First-principles data

Compound	Symmetry	System	Method	Remark	Result	expt.
Cu2CdTiS2Se2	Fmm2	-	DFT (PBEsol)	-	frequency of the lowest Γ-point optical mode (negative values denote imaginary frequencies) 49.41 1/cm	-
fergusonite LaNbO4	C2/c	Cl on O's site, site 8f at 0.24 0.47 0.18, in the growth that favours it most	r²SCAN with HSE06 band edges	further charges may be stable	formation energy in the 0 charge state with the Fermi level at the valence band maximum 2.07 eV; formation energy in the -1 charge state with the Fermi level at the valence band maximum 7.70 eV	-
(0 0 1)-oriented HIO3 surface	P2_12_12_1	O-terminated, with I beneath, from the bulk band edges	r²SCAN+rVV10	-	conduction band minimum below the vacuum level 4.38 eV	-
C24H24Cl6Cu2N4O8	P-1	-	HSE06 hybrid DFT	-	maximum absolute local magnetic moment on Cu (atomic-sphere integration) 0.76 Bohr magnetons	-
Al3P2As	P3m1	at 4 GPa	optB88-vdW	-	atomic volume 20.6 Å³/atom	-
PuHICl	R3m	-	r²SCAN+rVV10	-	electron mass m* in the basal (ab) plane 38 mₑ	-
titanite-type CaGe2O5	C2/c	uniaxial ε_[010] = -3%, ε_⊥ = 0	DFT (PBEsol)	-	frequency of the lowest Γ-point optical mode (negative values denote imaginary frequencies) 78.21 1/cm; relative permittivity ε_r (electronic contribution, averaged over directions) 3.852; long-wavelength index of refraction (isotropic average) 1.963	-
Na5Cm4Si4O16F	I-4	-	r2SCAN meta-GGA	-	net magnetisation 0.00 μB per formula unit	-
CuAu-ordered CuInS2	P-4m2	-	HSE06 hybrid DFT	-	optical absorption threshold at 10 per micron 2.516 eV; R(589 nm) 22.63 %; refractive index at 589 nm 2.786; k at 589 nm 0.264; refractive index at 193 nm 2.452; k at 193 nm 1.479	CuInS2 (chalcopyrite, I-42d): refractive index 2.6
NiV3O8	P1	T/K = 600	r²SCAN+U	-	median phonon MFP for thermal transport 13 nm; median heat-carrier speed 3.6 km s⁻¹; median τ_ph (heat carriers) 2.9 ps	-
Rb3Ce(PO4)2	P-3m1	-	r²SCAN+U	-	atomic volume 17.1 Å³/atom	-
MgCu8Zn2	Immm	-	r2SCAN meta-GGA	-	R(450 nm) 60 %; R(550 nm) 82 %; R(633 nm) 89 %; R(650 nm) 90 %	-
rutile SnO2	-	missing Sn atom (V_Sn)	r2SCAN meta-GGA	the host may rearrange around v_Sn(-1); v_Sn can rearrange into a lower defect	(-/3-) transition level above the valence band 1.24 eV	-
Ca3In2Si3O12	Ia-3d	Ca on In's site	r²SCAN with HSE06 band edges	-	(0/-) acceptor level above the valence band 1.47 eV; (0/-) acceptor level below the conduction band 4.19 eV	-
Ti3Ni2IrAl3	P-62m	-	r2SCAN meta-GGA	-	average interband ε₂ between 800 and 2500 nm 29	-
cubic Laves phase PuCo2	-	-	r2SCAN meta-GGA	-	atomic volume 15.2 Å³/atom	volume 14.55 Å³/atom (diffraction)
InAlS3	Cmc2_1	-	r²SCAN and r²SCAN+rVV10	signs depend on the cell's orientation	r33^el -0.80 pm/V; r23^el 0.08 pm/V; r51^el 0.21 pm/V; r13^el 0.24 pm/V; r42^el 0.06 pm/V	-
PdNiSn4	P4/mmm	-	r2SCAN meta-GGA	-	DOS near E_F (about ±0.2 eV) 0.393 states/eV per atom; direction-averaged Drude plasma frequency 6.141 eV; free-carrier plasma energy in the ab plane 6.187 eV; free-carrier plasma energy in the c direction 6.047 eV; product of resistivity and electron mean free path, averaged over directions 12.33 10⁻¹⁶ Ω m²; in-plane ρλ product 12.31 10⁻¹⁶ Ω m²	-
Mg5InSn3	P6_3/mcm	-	r2SCAN meta-GGA	-	heat of formation -0.09 eV per atom	-
(1 0 0)-oriented BaPt2Al2 surface	P4/nmm	8.9 Å thin film	r2SCAN meta-GGA	-	E_vac − E_F 3.28 eV	-
PdAu2Sn6	-	(100)-oriented slab, thickness t ≈ 10 Å (ordered-cell indices), Ge substitution at the outermost Sn sites	DFT (PBEsol)	-	average nearest-neighbor distance 2.709 angstrom; thickness between the outermost atoms 9.041 angstrom; minimum distance d_min from a substitution site to any atom in the rest of the slab 2.578 angstrom	-
K2InSn2Cl7	Imm2	-	r²SCAN+rVV10	-	shortest Sn–Cl bond length 2.49 angstrom; shortest K–Cl bond length 3.00 angstrom; shortest In–Cl bond length 3.13 angstrom	-
Ba12SrCa6	R-3	-	r2SCAN meta-GGA	-	mean Ba Bader volume 53.5 Å³; mean Sr Bader volume 57.0 Å³; mean Ca Bader volume 65.9 Å³	-
SrCu5Ge2	Immm	-	r2SCAN meta-GGA	-	R(450 nm) 39 %; R(550 nm) 59 %; R(633 nm) 68 %; R(650 nm) 69 %	-
GaAl3P2Sb2	P-4m2	+1% uniaxial strain along [001]	DFT (PBEsol)	doubtful	static relative permittivity 13.4	-
CuIn2AsSe2	I-4m2	under biaxial strain of -3% in the (001) plane	PBEsol+SOC	-	frequency of the lowest Γ-point optical mode (negative values denote imaginary frequencies) 39.55 1/cm	-
CaAg2Se2	P-3m1	-	r2SCAN meta-GGA	-	mean on-site force constant Φ_ii of Ag 37 N/m; mean on-site force constant Φ_ii of Ca 63 N/m; mean on-site force constant Φ_ii of Se 86 N/m	-
Ni6PtPd	Cm	-	EAM (force field)	-	arithmetic mean of the Voigt and Reuss shear moduli 68.29 GPa; Hill-averaged Young's modulus 183.2 GPa; ν_H 0.341; longitudinal wave velocity of the polycrystalline aggregate 4.946 km s⁻¹; transverse elastic wave velocity in the polycrystal 2.427 km s⁻¹; Debye temperature from elastic wave velocities 357.4 K	-
ScNi5As	P4/mmm	-	r2SCAN meta-GGA	-	electric field gradient (EFG) V_zz at scandium nuclei 0.24 ×10²¹ V/m²; (V_xx − V_yy)/V_zz at the Sc site 0.00; magnitude of e²qQ/h at the Sc site 1.27 MHz; highest Sc NQR frequency 0.273 MHz; electric field gradient (EFG) V_zz at arsenic nuclei 5.69 ×10²¹ V/m²; (V_xx − V_yy)/V_zz at the As site 0.00	-
C10H14CdN8O2	P-1	-	r²SCAN+rVV10	-	stiffness coefficient c24 1.3 GPa; stiffness coefficient c25 -4.1 GPa; stiffness coefficient c26 -6.6 GPa; stiffness coefficient c34 1.9 GPa; stiffness coefficient c35 3.5 GPa; stiffness coefficient c36 0.5 GPa	-
amorphous Si35Zr15Te50 oxide	-	-	r²SCAN+rVV10	a learned potential made the glass; this method failed its lab check; its conductivities tend to be low	AF thermal conductivity at 300 K 0.558 W m-1 K-1; coefficient of thermal diffusivity at 300 K 0.284 mm²/s	-
MoRh2Pd	Pmmn	-	r2SCAN meta-GGA	-	L* (CIELAB colour) 85; a* (CIELAB colour) -1; CIELAB b* -2; CIELAB chroma C* 2	-